Calculated properties

When a neutral zinc vacancy (VZn) (4-fold site) in Al4Zn3MgBa2 in P-4m2 (vs. pure elements, 30 atoms/cell) is calculated with SevenNet-l3i5 (machine-learned potential), the formation energy is 1.50 eV.
When SnAu6Pd2 in P42/mnm is calculated with DFT-r2SCAN, the colour CIELAB (L*) is 80, the colour CIELAB (a*) is 4, the colour CIELAB (b*) is 7 and the colour CIELAB (C*) is 9.
We ran r2SCAN+rVV10 on CuC6N2H4SCl in Ima2 and found that its field gradient Vzz (Cl) is -6.06 ×10²¹ V/m², its field gradient's asymmetry (Cl) is 0.81, its quadrupole coupling size (Cl) is 12.0 MHz and its highest NQR line (Cl) is 6.62 MHz.
When a hydrogen vacancy (VH) in CdRb2CsH5 in I4/mcm (Wyckoff site 4c, atomic coordinates 0, 0, 0) is calculated with DD-RSH-CAM (remark: further charges may be stable), the transition level above valence band (+1/0) is 3.55 eV, the transition level below conduction band (+1/0) is 1.72 eV, the transition level above valence band (0/-1) is 5.06 eV and the transition level below conduction band (0/-1) is 0.22 eV.
When Al6MnTi in P4/mmm is calculated with DFT-r2SCAN, the net magnetic moment is 0.00 μB per atom.
We ran r2SCAN+U on Ba4Mn3ZrO12 in R-3m and found that its nearest neighbours (Mn–O) is 1.89 Å, its nearest neighbours (Zr–O) is 2.09 Å and its nearest neighbours (Ba–O) is 2.82 Å.
We ran DFT-r2SCAN on LaSeO3F in P21/m and found that its energy above hull is 57 meV/atom, its cohesive energy is 5.18 eV/atom and its density is 4.05 g/cm³.
When C7H19IN2 in P21 is calculated with r2SCAN+rVV10, the energy above hull is 52 meV/atom, the cohesive energy is 4.01 eV/atom, the density is 1.62 g/cm³ and the formation energy with spin-orbit coupling is -0.234 eV/atom.
We ran DFT-r2SCAN on La4MgIn in C2/m and found that its nearest neighbours (La–In) is 3.42 Å and its nearest neighbours (La–Mg) is 3.44 Å.
We ran r2SCAN with HSE06 band edges on PtSi in contact with amorphous HfSiO4 (remark: a learned potential made the glass; doubtful) and found that its hole barrier is 4.17 eV.
When Ca2AgCs3F9 in C2/m is calculated with DFT-r2SCAN, the nearest neighbours (Ag–F) is 2.08 Å, the nearest neighbours (Ca–F) is 2.22 Å and the nearest neighbours (Cs–F) is 3.11 Å.
We ran DFT-r2SCAN on Ga2Zn3La in C2/m and found that its states at the Fermi level per eV per atom of its element (La 5d) is 0.49, its states at the Fermi level per eV per atom of its element (La 4f) is 0.068, its states at the Fermi level per eV per atom of its element (Zn 3d) is 0.007, its states at the Fermi level per eV per atom of its element (Ga 4s) is 0.012 and its states at the Fermi level per eV per atom of its element (Ga 4p) is 0.22.
When the 155Gd Mössbauer spectrum of C9H15GdO12 in Cc is calculated with r2SCAN+rVV10, the isomer shift against a source in SmPd3 (Gd) is 0.63 mm/s, the quadrupole coupling (Gd) is 2.37 mm/s, the field gradient Vzz (Gd) is 5.38 ×10²¹ V/m² and the field gradient's asymmetry (Gd) is 0.33.
We ran r2SCAN+rVV10 on I4/m Ti5Se4(100) on P63/mmc Ru(0001), fit 3 and found that its work of separation is 2.07 J/m², its shortest distance across is 2.34 Å and its contact potential is -1.60 eV.
When Li3FeSiO5 in Pna21 is calculated with r2SCAN+U, the field gradient Vzz (Fe) is -3.26 ×10²¹ V/m², the field gradient's asymmetry (Fe) is 0.64, the field gradient Vzz (Si) is -3.35 ×10²¹ V/m² and the field gradient's asymmetry (Si) is 0.83.
When TaCu3S3Te in R3m (uniaxial strain ε = -1% along [1-100]) is calculated with DFT-PBEsol, the volume is 21.2 Å³ per atom.
We ran DFT-HSE06 on LaGeSbO6 in P312 and found that its calculated least direct gap is 5.72 eV, its calculated band gap with spin-orbit coupling is 5.52 eV and its calculated least direct gap with spin-orbit coupling is 5.69 eV.
When GaZr5Si3 in P63/mcm is calculated with DFT-r2SCAN, the electrons per atom (filled shells, Zr 4d) is 3.2, the band centre from the Fermi level (filled shells, Zr 4d) is -1.82 eV, the electrons per atom (filled shells, Ga 4s) is 1.1, the band centre from the Fermi level (filled shells, Ga 4s) is -6.62 eV, the electrons per atom (filled shells, Ga 4p) is 2.1 and the band centre from the Fermi level (filled shells, Ga 4p) is -2.82 eV.
We ran DFT-r2SCAN on Sc4AsS4 in I4/m (remark: metallic, and in good metals electrons carry most of the heat) and found that its electronic thermal conductivity by Wiedemann Franz at 300 K is 20 W/(m K), its bulk over shear modulus is 1.49, its longitudinal sound speed is 6.56 km/s, its transverse sound speed is 3.91 km/s, its mean sound speed is 4.32 km/s, its Debye temperature is 472 K and its minimum lattice thermal conductivity is 1.1 W/(m K).
When Cr4NbTi in F-43m is calculated with DFT-r2SCAN, the mean Bader charge (Ti) is 1.33 e, the mean Bader charge (Nb) is 0.69 e and the mean Bader charge (Cr) is -0.50 e.
We ran r2SCAN+U on SnFeCo2O6 in R3 and found that its formation energy is -1.52 eV per atom.
When TaK2H7 in C2/c is calculated with DFT-r2SCAN, the mean Bader basin volume (K) is 19.5 Å³, the mean Bader basin volume (Ta) is 11.8 Å³ and the mean Bader basin volume (H) is 8.9 Å³.
When V2TiN in P4/nmm is calculated with DFT-r2SCAN, the elastic constant (C11) is 365 GPa, the elastic constant (C12) is 153 GPa, the elastic constant (C13) is 124 GPa, the elastic constant (C33) is 290 GPa, the elastic constant (C44) is 74.4 GPa and the elastic constant (C66) is 128 GPa.
When Al7PdBa2 in P-4m2 is calculated with DFT-r2SCAN, the unscreened plasma energy of free electrons is 3.86 eV, the least unscreened plasma energy over polarisations is 2.94 eV, the lowest plasmon is 11.79 eV, the sunlight absorbed by an opaque piece is 41 %, the daylight through a 10 nm film is 19 % and the width of hyperbolic range is 0.00 eV.
When a neutral zinc vacancy (VZn) in ZnCd2Se3 in Imm2 is calculated with DFT-r2SCAN, the change of the net moment by a vacancy is 0.79 μB.
When Fe3Ge in Fm-3m (+3% biaxial strain in the (110) plane) is calculated with DFT-HSE06 (remark: doubtful: the cells may be in different spin or electronic states, so their differences needn't come from the stated change), the net magnetic moment is 2.09 μB per atom. In experiments on unstrained Fe3Ge (Fm-3m), the saturation moment per atom is 1.323 μB (saturation magnetisation).
When Zr5NbRu4 in P4/mmm is calculated with DFT-r2SCAN, the elastic constant (C11) is 323 GPa, the elastic constant (C12) is 108 GPa, the elastic constant (C13) is 106 GPa, the elastic constant (C33) is 280 GPa, the elastic constant (C44) is 70.0 GPa and the elastic constant (C66) is 61.6 GPa.
We ran DFT-r2SCAN on Al3ScC3 in P63/mmc and found that its formation energy is -0.49 eV per atom.
We ran DFT-r2SCAN on Al5Ru6Nb in Immm and found that its nearest neighbours (Ru–Al) is 2.59 Å and its nearest neighbours (Nb–Ru) is 2.64 Å.
When delafossite NbCuN2 is calculated with DFT-r2SCAN, the hole mass (in the ab plane) is 0.26 m_e and the hole mass (along c) is 0.59 m_e.
When neutral antisite arsenic on the osmium sublattice (AsOs) in filled skutterudite Os4LaAs12 (vs. pure elements, 34 atoms/cell) is calculated with SevenNet-l3i5 (machine-learned potential), the formation energy is 1.60 eV.
When InAuGeSe2S2 in C2 (uniaxial strain ε = -1.6% along [100]) is calculated with DFT-HSE06, the volume is 24.6 Å³ per atom.